Calculated properties

| Compound | Symmetry | Functional | Result | measured |
|---|---|---|---|---|
| Na2Ca4ZrNbSi4O17F | P21 | DFT-r2SCAN | shear modulus 60.6 GPa; Young's modulus 153 GPa; Poisson ratio 0.26; density 3.44 g/cm³; hydrostatic bulk modulus 106 GPa; universal anisotropy index 0.16 | - |
| Hf2ZnAl3 | R-3m | DFT-r2SCAN | shear modulus 107 GPa; Young's modulus 250 GPa; Poisson ratio 0.17; density 8.30 g/cm³; hydrostatic bulk modulus 128 GPa; universal anisotropy index 0.02 | - |
| Sc7Sb2Te2 | Imm2 | DFT-r2SCAN | shear modulus 34.7 GPa; Young's modulus 89.9 GPa; Poisson ratio 0.29; density 5.14 g/cm³; hydrostatic bulk modulus 72.5 GPa; universal anisotropy index 0.68 | - |
| V8O | C2/m | r2SCAN+rVV10 | shear modulus 79 GPa; Young's modulus 210 GPa | - |
| LaAgSe2 | P2_12_12_1 | r2SCAN+rVV10 | shear modulus 19.6 GPa; Young's modulus 52.1 GPa; Poisson ratio 0.33; density 6.17 g/cm³; hydrostatic bulk modulus 49.3 GPa; universal anisotropy index 0.26 | - |
| Sr3Ni4Ge4 | I-43m | DFT-r2SCAN | shear modulus 50.1 GPa; Young's modulus 125 GPa; Poisson ratio 0.25; density 6.23 g/cm³; hydrostatic bulk modulus 83.5 GPa; universal anisotropy index 0.02 | - |
| AgBi2SbS5 | Cmc2_1 | r2SCAN+rVV10 | shear modulus 16.2 GPa; Young's modulus 42.6 GPa; Poisson ratio 0.32; density 6.09 g/cm³; hydrostatic bulk modulus 37.2 GPa; universal anisotropy index 0.87 | - |
| Zr3InC2 MAX phase | - | DFT-r2SCAN | shear modulus 104 GPa; Young's modulus 253 GPa; Poisson ratio 0.21; density 6.86 g/cm³; hydrostatic bulk modulus 146 GPa; universal anisotropy index 0.10 | - |
| LiFe4N4 | P21/m | DFT-r2SCAN | shear modulus 50 GPa; Young's modulus 132 GPa | - |
| hexagonal Gd2O3 | P-3m1 | DFT-r2SCAN | shear modulus 50.0 GPa; Young's modulus 134 GPa; Poisson ratio 0.35; density 8.48 g/cm³; hydrostatic bulk modulus 140 GPa; universal anisotropy index 4.1 | Gd2O3 (C-type cubic, Ia-3): bulk modulus = 188 GPa (B0' fixed at 4); Gd2O3 (C2/m): shear modulus = 58.8 GPa (polycrystal, room-temperature moduli extrapolated linearly to zero porosity); Gd2O3 (Ia-3): density = 7630 kg/m³; Gd2O3 (cubic, Ia-3): Poisson's ratio = 0.276 (293 K); Gd2O3 (phase not stated): Young's modulus = 124 GPa (ceramic, containing about 2% Tb, sintered at 1500 C) |
| BaIrSi3 | I4mm | DFT-r2SCAN | shear modulus 57.4 GPa; Young's modulus 146 GPa; Poisson ratio 0.27; density 7.09 g/cm³; hydrostatic bulk modulus 105 GPa; universal anisotropy index 0.04 | - |
| CaNi2GeAs | I4mm | DFT-r2SCAN | shear modulus 46.3 GPa; Young's modulus 120 GPa; Poisson ratio 0.30; density 6.22 g/cm³; hydrostatic bulk modulus 98.1 GPa; universal anisotropy index 0.47 | - |